Simulation summary

monoclinic ZnGaF5 [C2/c]; r²SCAN; calculated bandgap energy 4.89 eV
β-BeO; GW (G0W0@PBE); calculated bandgap energy 10.00 eV; vs measured: BeO (wurtzite, P63mc): band gap 10.6 eV
CuTlGa3 [P4/nmm]; r²SCAN with the coupling to phonons; γ (r2SCAN) 8.91 mJ/(mol K²)
monoclinic LaBiNb2O8 [C2]; G0W0 with spin-orbit coupling; calculated bandgap energy 4.19 eV
NaInSi2O6 clinopyroxene; HSE06, of the electrons alone, at long wavelengths; birefringence Δn 0.007; n 1.666; vs measured: refractive index 1.693 (at 589 nm, petrographic microscope)
orthorhombic RbMn3O6 [Cmcm]; r²SCAN; maximum atomic magnetic moment μ_max 3.18 μB; spontaneous magnetization 0.00 T; energy by which FM order is favored over the best competing order -41 meV per magnetic atom
tetragonal CoMn2O4 [I41/amd]; r²SCAN+U; formation energy per atom -1.84 eV per atom
monoclinic Li2FeTiO4 [Cm]; r²SCAN+U; calculated direct band gap 1.29 eV
anti-CdI2-type Ag2F; r²SCAN; formation energy per atom -0.85 eV per atom; vs measured: formation enthalpy -211 kJ/mol (298.15 K)
GaAs grown at 480 °C (anion share 0.4) with Be at a doping level of 10^19.5 cm⁻³; VASP (PBEsol); log₁₀(p/cm⁻³) 19.50; decimal logarithm of the solubility in atoms per cubic centimetre 20.19; supersaturation in energy terms -0.251 eV
tetragonal Sr2BeWN4 [I-4]; r²SCAN; density 6.14 g cm⁻³; E_coh 5.33 eV per atom
monoclinic NaCuFe2O4 [P21]; r²SCAN; atomic volume 12.3 Å3/atom
trigonal TlGaSe [P-3m1]; r²SCAN, from the optical spectrum; intraband plasma frequency 2.93 eV
rhombohedral Ca2NF [R-3m]; PBE+D3(BJ); calculated widest band gap in the vicinity of the Fermi level 1.988 eV; calculated E_LUMO − E_HOMO 1.988 eV
BiTeO3F [P21]; G0W0@r²SCAN (with r²SCAN's spin-orbit coupling added); calculated minimum direct band gap (G0W0+SOC) 4.64 eV; smallest vertical gap minus band gap by single-shot GW including spin-orbit effects 0.18 eV
rhombohedral Ca6HgSI6Cl6 [R-3]; r²SCAN; atomic volume 32.6 Å3/atom
tetragonal ordered CaTe0.5Se0.5 [P4/mmm]; SCAN; atomic volume 29.5 Å3/atom
orthorhombic CaRhH3 [Cmcm]; r²SCAN; density 4.71 g cm⁻³; ΔE vs. competing phases 151 meV atom⁻¹; E_coh 3.41 eV per atom; DOS at the Fermi level 0.19 per eV per atom
rhombohedral Y2Sc3Cu5Ge5 [R3m]; r²SCAN; density 6.29 g cm⁻³; ΔE vs. competing phases 31 meV atom⁻¹; E_coh 4.65 eV per atom; DOS at the Fermi level 0.13 per eV per atom
Cs3VS4 [Pnma]; r²SCAN+rVV10 with independent particles and HSE06's gap, where absorption reaches 1 per μm; photon energy at which the absorption coefficient reaches 1 μm⁻¹ 2.96 eV
hexagonal NbAs [P63/mmc]; BLYP; atomic volume 19.1 Å3/atom; vs measured: NbAs (I41md): volume 17.39 Å³/atom (diffraction)
trigonal Pa2CN2 [P-3m1]; r²SCAN; elastic shear modulus 94 GPa; Young's modulus 246 GPa
Sn3S2Se4 [R3], sheet, 2 layers; r²SCAN+D3(BJ); cleavage energy 0.30 J/m^2
Ca2Sn [Pnma], (001) surface, 19.2 Å film; PBE; workfunction 3.24 eV
epsilon-GaSe; PBE; density 4.29 g cm⁻³; ΔE vs. competing phases -92 meV atom⁻¹; E_coh 3.22 eV per atom; vs measured: GaSe (hexagonal, layered): density 5.03 g/cm³
BiSbTeSe2 [P21/m]; r²SCAN+rVV10; density 6.80 g cm⁻³; ΔE vs. competing phases 42 meV atom⁻¹; E_coh 2.93 eV per atom
tetragonal KAuCl2 [I4/mcm]; r²SCAN+rVV10; density 4.79 g cm⁻³; ΔE vs. competing phases 54 meV atom⁻¹; E_coh 3.13 eV per atom
hexagonal Rb2HfBr6 [P63mc]; HSE06; calculated direct band gap 4.28 eV
orthorhombic InAl2As3 [Imm2]; HSE06@PBE; calculated direct gap Eg,dir 1.813 eV
LaSiP3 [P21]; HSE06; calculated direct band gap 1.15 eV
cuprite Cu2O, +1.5% uniaxial strain along [001]; PBE+D3; energy relative to the unstrained structure 0.111 meV atom⁻¹
half-Heusler LiMgBi; HSE06; formation energy per atom -0.53 eV per atom